DFT results

crystal	symmetry	case	functional	computed lowest direct band-gap energy E_dir [eV]	experiment
rhombohedral KNbO3	R3m	-	r²SCANh	4.475	-
lithium orthoniobate	I4/mmm	+1.5% biaxial strain in the (110) plane	vdW-DF2	1.139	-
GaInCu2S4	I-4	-1.5% uniaxial strain along [110]	DD-RSH-CAM	2.217	-
Ga6P2AsSb3	P3m1	-	DFT-HSE06	0.189	-
Hf2SSe3	Pmn21	-	GLLB-SC	1.407	Hf2SSe3 (alloy, P-3m1): band gap 1.35 eV (300 K, optical absorption edge)
PdCs2ClBr3	Amm2	-	DFT-HSE06	2.906	-
Al2Ca2Se5	P-3m1	-	M06-SX	2.067	-
BeZnSe2	I-42d	-	DD-r²SCANH	4.078	-